Simulation summary

1. PtAuZn4 (C2/m): DFT-r2SCAN resistivity times mean free path along worst axis 11.2 ×10⁻¹⁶ Ω m²
2. hafnium niobium vanadium sulfide Hf2NbV5S12 (P1), (001) plane strained biaxially by +3.6%: DFT-r2SCAN energy relative to the unstrained cell 18.75 meV/atom, mean in-plane stress, positive in tension 3.804 GPa
3. α-Al2O3 (R-3c), Zn on Al's site next to Zr on Al's site: DFT-r2SCAN lowest energy found relative to the nearest pair (charge 0, 3.85 Å apart) 0.33 eV
4. Ta-Ga compound TaGa2 (I41/amd): DFT-r2SCAN interband ε2 (3 eV) 15, interband ε2 (5 eV) 14
5. Sc-Ag-Al compound Sc3AgAl2 (P4/mmm): DFT-r2SCAN bulk modulus 83 GPa
6. I-42d CuAlTe2(110) on P213 RuSi(110): r²SCAN+rVV10 with HSE06 band edges valence offset (film less substrate) -0.50 eV, conduction offset (film less substrate) 0.91 eV
7. La4N2Te2Se (C2/m), conduction electrons: HSE06+SOC Seebeck coefficient at 600 K (doping 1e+18 per cm³) -635 μV/K, Seebeck coefficient at 600 K (doping 1e+19 per cm³) -436 μV/K, Seebeck coefficient at 600 K (doping 1e+20 per cm³) -240 μV/K, Seebeck coefficient at 600 K (doping 1e+21 per cm³) -58 μV/K
8. Y3Ag4Ge2Si2 (Immm): DFT-r2SCAN states at the Fermi level per eV per atom of its element (Y 4d) 0.35, states at the Fermi level per eV per atom of its element (Ag 4d) 0.054, states at the Fermi level per eV per atom of its element (Ge 4s) 0.007, states at the Fermi level per eV per atom of its element (Ge 4p) 0.096, states at the Fermi level per eV per atom of its element (Si 3p) 0.26
9. MgTiSiO5 (Cc): DFT-r2SCAN elastic constant (C44) 72.7 GPa, elastic constant (C55) 89.8 GPa, elastic constant (C66) 79.9 GPa, elastic constant (C15) 41.1 GPa, elastic constant (C25) -6.6 GPa, elastic constant (C35) 17.6 GPa
10. α-SnO (P4/nmm), vacancy of O next to a vacancy of O: DFT-HSE06 binding energy (positive if they attract) (v_O(0) + v_O(+2) → v_O–v_O(+2)) 0.53 eV, binding energy (positive if they attract) (v_O(0) + v_O(0) → v_O–v_O(0)) 0.57 eV
11. Sr6ScAl(BO3)6 (R-3), N on O's site, site 18f at 0.03 0.88 0.14: r²SCAN with HSE06 band edges zero phonon line (electron capture at charge 0) 4.04 eV, relaxation energy (electron capture at charge 0) 1.23 eV, mean phonon energy (electron capture at charge 0) 84 meV, emission peak if radiative (electron capture at charge 0) 2.80 eV, emission width at 300 K (electron capture at charge 0) 0.79 eV
12. BaGe(AsO4)2 (C2/m): DFT-HSE06 calculated least direct gap 5.24 eV, calculated band gap with spin-orbit coupling 5.13 eV, density 4.76 g/cm³, energy above competing phases -6 meV/atom
13. NbMo3SSe7 (P3m1), (0001) plane strained biaxially by -0.8%: DFT-HSE06 calculated band gap 0.00 eV
14. orthorhombic barium titanate: DFT-r2SCAN field gradient Vzz (Ba) 0.78 ×10²¹ V/m², field gradient's asymmetry (Ba) 0.67, quadrupole coupling size (Ba) 4.44 MHz, highest NQR line (Ba) 2.38 MHz, field gradient Vzz (Ti) 1.51 ×10²¹ V/m², field gradient's asymmetry (Ti) 0.66; vs experimental value: BaTiO3 (P4mm): quadrupole coupling 2.8 MHz (for Ba, for ¹³⁷Ba, at room temperature)
15. titanium hafnium niobium carbide TiHfNbC3 (Imm2): PET-OMAD-S (machine-learned potential) lowest optical phonon at the zone centre (negative if imaginary) 177.9 cm⁻¹
16. gallium chromium tin oxide GaCrSnO6 (P42nm), (110) slab, O-terminated, with 2 O beneath, from the bulk band edges: DFT-HSE06 surface ionization energy 6.84 eV
17. proustite (silver thioarsenite): DFT-r2SCAN electronic permittivity 7.51, refractive index 2.74, birefringence 0.265, reflectance below the gap 0.216, electronic polarisability 24.8 Å³ per formula unit, highest polar longitudinal frequency 361 cm-1; vs experimental value: electronic permittivity 7.45 (proustite, in the basal plane, 295 K), refractive index 2.7, size of the birefringence 0.2 (proustite, approximate, over most of transmission band, negative uniaxial)
18. lithium neodymium oxide LiNdO2 (P21/c): DD-RSH-CAM (remark: 4f levels left out) calculated band gap 6.35 eV
19. In(NH3)(NH2)F2 (P21/c), hole transport: HSE06+SOC Seebeck coefficient at 600 K (doping 1e+18 per cm³) 722 μV/K, Seebeck coefficient at 600 K (doping 1e+19 per cm³) 524 μV/K, Seebeck coefficient at 600 K (doping 1e+20 per cm³) 325 μV/K, Seebeck coefficient at 600 K (doping 1e+21 per cm³) 126 μV/K
20. titanium gold nitride Ti3AuN (P63/mmc): AM05 (remark: doubtful: it includes the strain energy of another functional's geometry) formation energy -1.00 eV per atom
21. Sc3Fe7Co2 (R-3m): DFT-r2SCAN nearest neighbours (Fe–Co) 2.42 Å, nearest neighbours (Fe–Fe) 2.47 Å, nearest neighbours (Sc–Co) 2.87 Å, nearest neighbours (Sc–Fe) 2.87 Å
22. titanium gallium nitride Ti2GaN (P63/mmc), (10-10) slab, slab thickness = 12.9 Å: DFT-r2SCAN calculated band gap 0.00 eV
23. manganese chromium oxide Mn2CrO6 (P-31m): r²SCAN+U calculated whole band gap of the insulating spin 2.47 eV
24. ruthenium diboride (001) [Pmmn]/zirconia(110) [P21/c]: r²SCAN+rVV10 (remark: this method failed a lab check: work of separation) work of separation 2.05 J/m²